Formula; Symmetry; System; Theory; Debye temperature from elastic wave velocities [K]; measured
tetragonal CrSi2; I4/mmm; -; MACE-MPA-0 (machine-learned potential); 772.8; CrSi2 (P6222): Debye temperature = 793 K (single crystal, from elastic constants, from the single-crystal elastic constants of Nakamura)
cubic LuH2; Fm-3m; in the unit cell of LaH2; DFT (r2SCAN); 250.7; -
In4P3As; R3m; -; DFT-PBEsol; 278.5; -
tetragonal NbHfCN; P4/mmm; -; DFT (r2SCAN); 611.3; -
tetragonal TiMo2; I4/mmm; -; DFT-PBEsol; 442.0; -
TiSnS4; I-4; -; DFT-PBEsol; 197.6; -
monoclinic Mg3As2; C2/m; -; DFT-PBEsol; 327.4; -
ScSe; P63/mmc; -; PW91; 377.8; -
wurtzite InN; P63mc; uniaxially strained by -0.5% along [0001]; DFT-PBEsol; 372.8; unstrained InN (wurtzite, P63mc): Debye temperature = 660 K (calorimetric, calorimetry)
tetragonal NbW3; P4/mmm; -; DFT-PBEsol; 367.5; -
NbMoN; P3m1; -; DFT (r2SCAN); 444.0; -
GeSiC2; P-4m2; -; DFT-PBEsol; 881.0; -
tetragonal ordered ZnS0.5Te0.5; P-4m2; -; DFT-PBEsol; 269.9; -
Sr2SO; P4/mmm; -; DFT-PBEsol; 374.7; -
Ti2Pt2GeSi; P-4m2; -; DFT-PBEsol; 349.0; -
CuAu-ordered GaAlN2; P-4m2; -; DFT-PBEsol; 723.2; -